Calculated properties

formula	space group	case	theory	remark	result	lab value
hexagonal diamond Si	#194	-	MS2	-	volume 20.1 Å³/atom	Si (Fd-3m): volume 20.02 Å³/atom (298 K, diffraction)
K2NaCl3	#164	-	PBEsol	-	lattice constant a 4.253 Å; lattice constant c 10.52 Å	-
Ag3Rh	P-6m2	-	PBE	doubtful: it includes the strain energy of another functional's geometry	formation energy 0.16 eV/atom	-
AgAuO3	#9	-	r2SCAN+rVV10	-	net magnetic moment 0.00 μB/atom	-
Ta2BSe2	#166	-	r2SCAN+rVV10, from the optical spectrum	-	plasma energy of the free electrons 3.95 eV	-
MgZrIrGa	#216	-	r2SCAN	-	density 9.55 g/cm³; cohesive energy 4.98 eV/atom	-
C15 TaV2	-	-	r2SCAN, from the Fermi surface	-	mean plasma frequency 3.29 eV	-
K2Cd2O3	#14	N dopant on an O site	r2SCAN	-	defect's Huang-Rhys factor 9.3	-
Nb4CoBe	#5	-	r2SCAN	-	density 8.03 g/cm³; energy above competing phases 27 meV/atom; cohesive energy 5.81 eV/atom; states at Fermi level 0.87 per eV per atom	-
Y2GeCl2	#166	-	r2SCAN+rVV10	-	net magnetic moment 0.00 μB/atom	-
Al5InPAs5	#6	-	PET-MAD-S 1.6 (machine-learned potential)	-	bulk modulus 67 GPa	-
Li3BaHg2	P6/mmm	-	r2SCAN	-	least plasma energy over polarisations 4.02 eV; share of sunlight that a flat surface absorbs 25 %; plasmonic quality −ε1/ε2 at 555 nm 1.72; reflectance at 555 nm 76 %; transmittance of daylight through a film 10 nm thick 47 %; contrast of the reflectance between polarisations at 555 nm 17 points	-